{"formula": "As2BaNiTi", "sg": "I-4m2", "case": "(100) facet, 10.0 Å thick film", "xc": "DFT (PBEsol)", "largest local spin magnetic moment μ_spin [Bohr magnetons]": 0.488}
{"formula": "CaTi2O4-type Cr2MgO4", "xc": "mBEEF", "remark": "not the ground state", "largest local spin magnetic moment μ_spin [Bohr magnetons]": 2.916, "measured": "Cr2MgO4 (I41/amd): ordered moment = 2.08 μB (for Cr, neutron diffraction)"}
{"formula": "PuOBr", "sg": "P4/nmm", "case": "(100) surface, 10.1 Å film", "xc": "PBEsol+U", "largest local spin magnetic moment μ_spin [Bohr magnetons]": 4.316}
{"formula": "Cl6CuNiRb2", "sg": "P-3m1", "case": "(0001)-plane biaxial strain: -1%", "xc": "hybrid DFT (HSE06)", "largest local spin magnetic moment μ_spin [Bohr magnetons]": 1.645}
{"formula": "CrF6Ge", "sg": "P-1", "case": "in the unit cell of CuGeF6", "xc": "hybrid DFT (HSE06)", "largest local spin magnetic moment μ_spin [Bohr magnetons]": 3.753}
{"formula": "BaBiO6Os", "sg": "P312", "case": "neutral O vacancy (VO), 27-atom simulation cell", "xc": "DFT (r2SCAN)", "remark": "doubtful", "largest local spin magnetic moment μ_spin [Bohr magnetons]": 1.364}
{"formula": "BaMo2O4", "sg": "Imma", "xc": "DFT-LDA", "largest local spin magnetic moment μ_spin [Bohr magnetons]": 1.441}
{"formula": "Cl4GaMoO", "sg": "C2", "xc": "TASK", "largest local spin magnetic moment μ_spin [Bohr magnetons]": 0.971}
{"formula": "Cu2MnSe4Si", "sg": "I-42m", "case": "in the unit cell of Cu2CdSiSe4", "xc": "optB88-vdW", "largest local spin magnetic moment μ_spin [Bohr magnetons]": 4.190}
{"formula": "CuO6SeSr2", "sg": "I4/m", "case": "in the unit cell of Sr2CuTeO6", "xc": "DFT-LDA", "remark": "doubtful: the run may have ended in a false, metastable or unconverged electronic or spin state", "largest local spin magnetic moment μ_spin [Bohr magnetons]": 0.000}
{"formula": "BiLaNdO2", "sg": "P4/mmm", "xc": "hybrid DFT (HSE06)", "largest local spin magnetic moment μ_spin [Bohr magnetons]": 2.825}
{"formula": "Br6CoPt", "sg": "C2/m", "case": "↑↓↑↓ spin stacking of (001) planes", "xc": "hybrid DFT (HSE06)", "largest local spin magnetic moment μ_spin [Bohr magnetons]": 2.667}